Calculated properties

Compound, Symmetry, System, expt., Functional, Result
La3YCu2, Pmc21, -, -, r²SCAN, G-modulus 17.6 GPa; Young's modulus E 46.6 GPa; Poisson ratio (ν) 0.32; crystallographic density D_x 6.39 g/cc; modulus of hydrostatic compression 43.0 GPa; universal anisotropy index (5G_V/G_R + K_V/K_R − 6) 0.50
Ti2Co6C (titanium cobalt carbide), Fm-3m, -, -, r²SCAN, site-resolved magnetic moment (Ti) -0.34 μ_B; site-resolved magnetic moment (Co) 0.55 μ_B; site-resolved magnetic moment (C) -0.04 μ_B
MgSb4O8, P-1, -, -, MACE-MPA-0 (machine-learned potential), softest optical mode frequency at q = 0 (negative if unstable) -157.6 cm^-1
AlF3 (aluminum fluoride), Pm-3m, -, "AlF3 (R-3c): bulk modulus = 53.06 GPa (powder, 295 K, diamond-anvil X-ray diffraction)", r2SCAN+rVV10, B_0 139 GPa
Tl3ErSc2Te6, C2/m, -, -, r2SCAN+rVV10, V/N 31.9 Å³/atom
ZrO2(101) (P4_2/nmc) on a Ba2Bi2O5(100) (P2_1/c) substrate, -, -, -, r2SCAN+rVV10, interface separation energy 1.06 J/m2; shortest nearest-neighbour distance across the interface 2.00 Å; interface dipole potential 1.24 eV
V6Mn5Ge (vanadium manganese germanide), Immm, -, -, r²SCAN, per-atom electron population of the occupied V(3d) states 3.9; band center ε_3d − E_F of occupied V states -1.83 eV; per-atom electron population of the occupied Mn(3d) states 5.8; band center ε_3d − E_F of occupied Mn states -2.43 eV; per-atom electron population of the occupied Ge(4s) states 1.4; band center ε_4s − E_F of occupied Ge states -9.47 eV
C28H24N2O4S4, P-1, at 1 GPa, -, HSEsol, electron effective mass m* 1.75 m_0